Simulation summary

When SrLaCuSe2S (space group Cmcm) is calculated with r2SCAN+rVV10, the theoretical lowest direct bandgap is 1.74 eV.

We ran HSE06 on paracostibite (cobalt sulfoantimonide) and found that its theoretical lowest direct bandgap is 1.24 eV, its theoretical fundamental gap including spin–orbit effects is 1.01 eV and its theoretical lowest direct bandgap including spin-orbit interaction is 1.25 eV. As measured, it has a band gap of 0.69 eV (polycrystal, Arrhenius slope of the intrinsic resistivity above 700 K) and a band gap of 0.5 eV (pararammelsbergite type, thermal gap, from data above 600 K, resistivity vs temperature).

We ran r²SCAN on Ba1 Hf2 Hg1 O12 Sr2 Zr2 (space group No. 5) and found that its theoretical lowest direct bandgap is 2.66 eV.

When K2 Pd3 S6 U1 (space group No. 69) is calculated with r²SCAN, the theoretical lowest direct bandgap is 0.27 eV and the theoretical fundamental gap including spin–orbit effects is 0.00 eV.

When Br9 Ca1 Cs3 Hg2 (space group No. 164) is calculated with r2SCAN+rVV10, the theoretical lowest direct bandgap is 0.99 eV and the theoretical fundamental gap including spin–orbit effects is 0.89 eV.

When Sr4Sb6O19 (space group I23) is calculated with HSE06, the theoretical lowest direct bandgap is 3.43 eV, the theoretical fundamental gap including spin–orbit effects is 3.43 eV and the theoretical lowest direct bandgap including spin-orbit interaction is 3.43 eV.

We ran HSE06 on AgHg2GaSe4 (space group I-42m) and found that its theoretical lowest direct bandgap is 0.60 eV, its theoretical fundamental gap including spin–orbit effects is 0.51 eV and its theoretical lowest direct bandgap including spin-orbit interaction is 0.51 eV.

We ran HSE06 on B5 Ca3 La3 O15 (space group No. 186) and found that its theoretical lowest direct bandgap is 6.54 eV and its theoretical fundamental gap including spin–orbit effects is 6.48 eV.

We ran r²SCAN on Dy2 Ho1 O6 Rb3 (space group No. 12) (remark: 4f levels left out) and found that its theoretical lowest direct bandgap is 4.18 eV.

When H3 O8 P2 Rb3 (space group No. 12) is calculated with HSE06, the theoretical lowest direct bandgap is 6.97 eV and the theoretical fundamental gap including spin–orbit effects is 6.92 eV.

We ran HSE06 on C15H11ClO4 (space group No. 4) and found that its theoretical lowest direct bandgap is 3.74 eV and its theoretical fundamental gap including spin–orbit effects is 3.74 eV.

We ran HSE06 on ordered Rb0.5K0.5OH (space group No. 4) and found that its theoretical lowest direct bandgap is 5.55 eV.

We ran HSE06 on RbCu2TaTe4 (space group Ama2) and found that its theoretical lowest direct bandgap is 1.79 eV.

When S2 Te1 Zn3 (space group No. 9) is calculated with HSE06, the theoretical lowest direct bandgap is 2.50 eV, the D_calc is 4.74 g/cm3 and the E_compound − E_competing phases is 41 meV per atom.

When Bi1 Co1 O6 Pd1 (space group No. 163) is calculated with HSE06, the theoretical lowest direct bandgap is 0.88 eV, the theoretical fundamental gap including spin–orbit effects is 0.77 eV and the theoretical lowest direct bandgap including spin-orbit interaction is 0.92 eV.

When O7 Ru2 Sm2 (space group No. 227) is calculated with r²SCAN (remark: 4f levels left out), the theoretical lowest direct bandgap is 0.31 eV.

When Heusler Ru2TaGa (space group Fm-3m) is calculated with HSE06, the theoretical lowest direct bandgap is 0.76 eV and the theoretical fundamental gap including spin–orbit effects is 0.25 eV.

We ran HSE06 on Cu8GeS6 (space group Pmn21) and found that its theoretical lowest direct bandgap is 1.87 eV.

When As4 Ba3 P2 Sr3 (space group No. 189) is calculated with r2SCAN+rVV10, the theoretical lowest direct bandgap is 0.90 eV.

When As2 Ge1 K2 (space group No. 72) is calculated with HSE06, the theoretical lowest direct bandgap is 1.69 eV and the theoretical fundamental gap including spin–orbit effects is 1.57 eV.

When As1 F9 Mo1 O1 (space group No. 14) is calculated with HSE06, the theoretical lowest direct bandgap is 5.58 eV and the theoretical fundamental gap including spin–orbit effects is 5.58 eV.

We ran HSE06 on C10H13BiI2O2 (space group No. 15) and found that its theoretical lowest direct bandgap is 3.64 eV, its theoretical fundamental gap including spin–orbit effects is 3.04 eV and its theoretical lowest direct bandgap including spin-orbit interaction is 3.06 eV.

We ran HSE06 on Au1 Ba1 Se3 Y1 (space group No. 63) and found that its theoretical lowest direct bandgap is 2.19 eV, its theoretical fundamental gap including spin–orbit effects is 1.89 eV, its D_calc is 6.80 g/cm3 and its E_compound − E_competing phases is 25 meV per atom.

We ran HSE06 on ReF6 (space group Pnma) and found that its theoretical lowest direct bandgap is 1.82 eV.